1. Al6 Fe5 Ir1 (Cmmm, no. 65): DFT-r2SCAN mean atomic volume 12.7 Å³ per atom
2. As2 Si1 Sn1 (I-42d, no. 122): DFT-PBEsol mean atomic volume 23.1 Å³ per atom
3. Ge1 Se3 Sn2 (C2/m, no. 12), Immm order: PET-MAD-S 1.6 (machine-learned potential) mean atomic volume 25.8 Å³ per atom
4. Ag5 Ba1 (F-43m, no. 216): DFT-PBEsol mean atomic volume 20.9 Å³ per atom; vs lab value: Ag5 Ba1 (P6/mmm): volume 22.42 Å³/atom (diffraction)
5. Ba3SnO5 (P-43m): rigid-ion Morse (force field) mean atomic volume 21.7 Å³ per atom
6. Sb1 Sc2 Te1 (P63/mmc, no. 194): r²SCAN+rVV10 mean atomic volume 25.2 Å³ per atom
7. As1 Ni1 Ta1 (P-62m, no. 189): DFT-PBEsol mean atomic volume 13.9 Å³ per atom
8. Au3 Ca1 Zn3 (P63/m, no. 176): DFT-PBEsol mean atomic volume 17.8 Å³ per atom
9. Ge1 Si1 Ti1 (F222, no. 22): LAK mean atomic volume 15.1 Å³ per atom
10. La2Cu3Zn2 (C2/m): DFT-r2SCAN mean atomic volume 20.7 Å³ per atom
11. Mn8 Sc1 Zr3 (Cm, no. 8): DFT-r2SCAN mean atomic volume 16.7 Å³ per atom
12. Hg1 Na2 Sb2 Sr1 (Pmc21, no. 26): r²SCAN+rVV10 mean atomic volume 29.0 Å³ per atom